SiO2(100) (I-42d)/Cs2PtCl6(110) stack
functional: r2SCAN+rVV10
minimum interfacial distance: 2.17 angstrom

B12 La1 Sc1 in P4/mmm, tetragonal
functional: r²SCAN
avg. Bader vol. (La): 19.4 Å3
avg. Bader vol. (Sc): 12.7 Å3
avg. Bader vol. (B): 8.9 Å3

B4 Eu1 Ru4 in I4_1/acd, tetragonal
functional: r²SCAN
Eu local moment: 6.47 μ_B
Ru local moment: -0.19 μ_B

Cu2 La3 Zn3 in Cmcm, orthorhombic
functional: r²SCAN
PDOS(E_F) of lanthanum 5d orbitals per eV per atom of La: 1.12
PDOS(E_F) of lanthanum 4f orbitals per eV per atom of La: 0.14
PDOS(E_F) of copper 3d orbitals per eV per atom of Cu: 0.089
PDOS(E_F) of zinc 3d orbitals per eV per atom of Zn: 0.011

As2 Co1 Cu2 O8 in P-1, triclinic
functional: r2SCAN+U
convex hull distance ΔE_hull: 30 meV per atom
calculated density: 5.00 g/cm^3

B2 O6 Rb3 Sm1 in P-3m1, trigonal
functional: r²SCAN
remark: 4f levels left out
theoretical band-gap energy: 3.3 eV

WMo3S8 in P-6m2, (0001) surface, ending in S over Mo, S, S and W, from the bulk band edges
functional: HSE06
surface ionization potential: 5.6 eV

Cu2 Ge1 Mg1 Se4 (001) in I-42m, tetragonal, top layer half a plane of Cu, then 2 Se, from the bulk band edges
functional: r²SCAN
surface ionization potential: 4.9 eV

theta-Al2O3 in C2/m
functional: PET-OMAD-S (machine-learned potential)
V/N: 9 Å³/atom
expt.: volume = 9.37 Å³/atom (diffraction)

Au2O3(110)/HgCdTe2(100) [zincblende (110)] interface
functional: r2SCAN+rVV10 with HSE06 band edges
valence-band offset (Au2O3 minus HgCdTe2): -0.71 eV
conduction-band offset (Au2O3 minus HgCdTe2): 1.35 eV

Mg2 Sr1 Zn4 in I4/mmm, tetragonal
functional: r²SCAN
modulus of rigidity (G): 21.3 GPa
Young's modulus E: 55.9 GPa
transverse contraction ratio: 0.31
calculated density: 4.75 g/cm^3
bulk modulus B: 49.0 GPa
A^U: 5.8

Ag1 Ga2 in P4/mmm, tetragonal
functional: r2SCAN+rVV10
net spin moment: 0.0 μB per atom

O-terminated diamond(110) with a Hf2Ga overlayer
functional: r²SCAN
interface energy: -4.62 J/m²

Ag1 Mo1 Nb1 O6 in P-31c, trigonal
functional: r²SCAN
elastic constant C11: 216 GPa
elastic constant C12: 148 GPa
elastic constant C13: 37.5 GPa
elastic constant C33: 70.2 GPa
elastic constant C44: 15.5 GPa
elastic constant C15: 2.2 GPa

SrTiTeO6 in P312
functional: r²SCAN
ordinary refractive index: 2.031
index of refraction for c-polarized light: 1.725

Rh4Sb4SeS3 in R3, +3% biaxial strain in the (0001) plane, other dimensions held
functional: SCAN+rVV10
remark: doubtful
CBM effective mass: 0.40 m_0

La2 O2 Pt1 in I4/mmm, tetragonal
functional: LDA (VWN)
remark: doubtful
CBM effective mass: 0.41 m_0

Mg2 O7 Sn2 Sr1 in I4/mmm, tetragonal
functional: r²SCAN
ΔE_f: -2.4 eV per atom

Na2SrSnI6 in R3, Se substituting for I (site 1 of 2), 1 in 18
functional: HSE06
lattice constant a: 8.078 angstrom
c-axis lattice parameter: 21.86 angstrom
mean distance between the dopant and its 4 nearest neighbours: 2.905 angstrom
relative change in volume per atom: -2.105 %

Al1 Ca1 Cu2 in R-3m, rhombohedral
functional: r²SCAN
bulk resistivity at room temperature: 7 micro-ohm cm

Sc6CuAuAl4 in I4/mmm
functional: HSE06
ΔE_f: -0.5 eV per atom

Ca2Ge(PO4)2·2H2O in P-1, triclinic
functional: r²SCAN
phosphorus 3p occupation number per atom: 1.1
occupied P 3p band center relative to the valence band maximum: -5.89 eV
oxygen 2p occupation number per atom: 5.1
occupied O 2p band center relative to the valence band maximum: -3.97 eV

Al2 Hg1 Sr1 Zn1 in Cmcm, orthorhombic
functional: GGA-PBEsol
density of states N(E) averaged over approximately E_F ± 0.4 eV: 0.369 states/eV per atom
polycrystalline shear modulus in the Voigt-Reuss-Hill approximation: 37.22 GPa
polycrystalline Young's modulus (Hill): 93.23 GPa
highest Γ-point phonon frequency of the simulation cell: 264.0 cm⁻¹
mixing enthalpy with respect to I4/mmm SrZn2Al2 and I4/mmm SrHg2Al2: -9.072 meV per atom
polycrystalline Poisson's ratio ν (Hill average): 0.253

Ba4 Bi2 O1 in P2_1/m, monoclinic
functional: r²SCAN
band gap E_g neglecting spin-orbit coupling (r2SCAN): 1.02 eV

Ti2AlN(0001) contact to cubic CdS(110)
functional: r2SCAN+rVV10 with HSE06 band edges
remark: this method failed a lab check: a barrier's change between two metals on one substrate
n-type barrier height: 0.02 eV
p-type barrier height: 2.09 eV

CsRu2As2 in I4/mmm
functional: r²SCAN
reflectance (λ = 450 nm): 40 %
reflectance (λ = 550 nm): 41 %
reflectance (λ = 633 nm): 38 %
reflectance (λ = 650 nm): 37 %

cubic boron arsenide in F-43m, cubic, N incorporated on the As sublattice (N(As)), at the allowed chemical potentials that minimize its formation energy
functional: r2SCAN with HSE06 band edges
ΔH_f (E_F = E_VBM + E_g/2): 3.86 eV

K1 Si6 W3 in C2/m, monoclinic
functional: r2SCAN+rVV10
remark: the magnetic order is undecided
site magnetic moment (max.): 0.24 μ_B
magnitude of the spin polarization at the Fermi level: 0.00 %
FM stabilisation energy against the most favourable competing order: -2 meV per magnetic atom

Ca1 P1 Pt3 in P4/nmm, tetragonal
functional: r²SCAN
median phonon energy weighted by contribution to the resistivity at 77 K: 7.4 meV

Ag1 Cs2 S4 V1 in Fddd, orthorhombic
functional: r2SCAN+rVV10
net spin moment: 0.0 μB per atom

Ag1 Mn1 Se2 in P-3m1, trigonal
functional: HSE06
theoretical single-spin-channel band gap: 2.34 eV

a-In0.7Ge0.24Zr0.06Ox
functional: r²SCAN
remark: a learned potential made the glass
static k value: 15.677